Calculated properties

crystal & space group & case & observed & method & remark & result \\
\hline
Nb2RhPd & No. 123 & - & - & DFT (r2SCAN) & - & lightness in the CIE L*a*b* color space 84; color coordinate a* -2; b* 8; CIELAB chroma C* 8 \\
LaBe13 & No. 226 & - & - & DFT (r2SCAN) & - & ε_1 at 633 nm 3.0; imaginary part of the dielectric function at 633 nm 17 \\
SrZnGa3 & No. 107 & - & - & DFT (r2SCAN) & - & energy width ΔE of the hyperbolic window 0.00 eV; average interband ε₂ between 800 and 2500 nm 18 \\
MnCo5Zn2 & No. 139 & - & - & DFT (r2SCAN) & - & mean Bader atomic volume of manganese 10.4 Å3; mean Bader atomic volume of cobalt 11.9 Å3; mean Bader atomic volume of zinc 11.8 Å3 \\
Ba2ZnMoO6 & Fm-3m & - & - & DFT (r2SCAN) & - & α_e 3.35; electron polaron binding energy 228 meV; e⁻ polaron eff. mass 3.4 m0; Fröhlich electron-phonon coupling parameter for holes 2.90; polaronic binding energy of a hole 196 meV; mean energy of the longitudinal polar phonons 65 meV \\
Si2CN4 (100) covered by NbRu (101) & - & - & - & r²SCAN+rVV10 & - & shortest interatomic distance across the interface 2.04 Å; interface dipole -0.27 eV \\
Mg3Ir2Al & No. 227 & - & - & DFT (r2SCAN) & - & lightness in the CIE L*a*b* color space 78; color coordinate a* 2; b* 0.00; CIELAB chroma C* 2 \\
TiTa2Pt & No. 40 & - & - & DFT (r2SCAN) & - & elastic constant C11 450 GPa; elastic constant C12 114 GPa; elastic constant C13 112 GPa; elastic constant C22 365 GPa; elastic constant C23 179 GPa; elastic constant C33 364 GPa \\
Cs2CoSiO4 & No. 36 & - & - & r²SCAN+U & - & shortest Si–O distance 1.63 Å; shortest Co–O distance 1.93 Å; shortest Cs–O distance 2.99 Å \\
CaHg2 & No. 191 & - & - & DFT (r2SCAN) & - & average linear thermal expansivity at T = 300 K 28.0 ×10⁻⁶ K⁻¹; direction-averaged linear thermal expansivity at 300 K from a full quasi-harmonic calculation 36.0 ×10⁻⁶ K⁻¹; electronic contribution to the CTE 0.1 ×10⁻⁶ K⁻¹; Gruneisen constant at 300 K 2.15; thermal pressure coefficient γ_V at 300 K 3.5 MPa/K; relative volume increase due to zero-point motion 0.51 % of volume \\
SrCaPt & No. 62 & (101) face, outermost layer SrPt, subsurface Sr & - & DFT (r2SCAN) & - & isotropic surface stress f (tensile positive) 0.6 N/m \\
LiCoBr3 & No. 40 & - & - & hybrid DFT (HSE06) & - & highest Co on-site moment magnitude within atom-centered spheres 2.60 Bohr magnetons \\
Ba3Bi2 & No. 164 & at a temperature of 600 K & - & r²SCAN+rVV10 & - & median mean free path of heat-carrying phonons 8.6 nm; median phonon group velocity (heat-carrying modes) 1.4 km/s; median phonon lifetime (heat-carrying modes) 5.3 ps \\
LiAgTeBr6 & No. 146 & - & - & r²SCAN+rVV10 & - & enthalpy of mixing ΔH_mix from the R-3 end members Ag2TeBr6 and Li2TeBr6 3.446 meV per atom \\
InGaAlSb3 & Imm2 & - & - & HSE06+SOC & - & Seebeck coefficient at zero doping and T = 600 K -399 uV/K; Seebeck coefficient at zero doping and T = 900 K -274 uV/K \\
Ac2O3 & P-3m1 & - & - & DD-r²SCANH with spin-orbit coupling & - & DD-r²SCANH E_g(min. direct) − E_g(fundamental) 0.38 eV \\
RuSn2 & I4/mcm & - & a = 6.389, c = 5.693 Å (diffraction) & DFT (r2SCAN) & - & lattice parameter a 6.381 Å; cell parameter along the c axis 5.767 Å; density ρ 9.575 g/cm^3; mean distance to the closest neighbouring atom 2.789 Å; average distance between Sn and its 15 nearest neighbours 3.227 Å \\
SrEuF4 & No. 123 & - & - & DFT (r2SCAN) & - & distance to the convex hull 1 meV per atom; cohesive energy 5.41 eV atom⁻¹; density ρ 5.37 g/cm^3 \\
β-In0.25Ga1.75O3/β-AlGaO3 heterojunction on β-Ga2O3(010) & - & - & - & a dielectric-dependent hybrid+SOC & - & CBM of β-AlGaO3 relative to β-In0.25Ga1.75O3 1.287 eV; calculated bandgap of β-In0.25Ga1.75O3 4.846 eV; calculated bandgap of β-AlGaO3 6.116 eV \\
IrV3O9 & No. 15 & point defect C_{O}, Wyckoff position 8f (0.1, 0.39, 0.91) & - & r²SCAN with HSE06 band edges & further charges may be stable & zero-phonon line energy E_ZPL for capture of an electron by the defect with charge +1 0.84 eV; Franck–Condon relaxation energy on electron trapping by the +1 charge state 0.24 eV; emission maximum assuming radiative electron capture by a center of charge +1 0.61 eV \\
Sr6TeSe3S2 & No. 12 & - & - & r²SCAN+SOC & - & SOC-induced valence-band spin splitting 0.00 meV; valence-band spin-splitting strength α_v 0.00 eV Å; conduction-band spin splitting Δ_c 0.00 meV; SOC-induced spin-splitting parameter α (conduction band) 0.00 eV Å \\
DyCuOSe & No. 129 & - & - & DFT (r2SCAN) & - & energy separation between the two highest valence bands 0.00 eV \\
CrAl15C12 & No. 160 & - & - & DFT-PBEsol & the magnetic order is undecided & net magnetic moment μ 0.10 μB/atom \\
Sr2Ta2O7 (010) covered by NbIr (100) & - & - & - & r²SCAN+rVV10 & this method failed a lab check: work of separation & work of separation W_sep 2.34 J m⁻² \\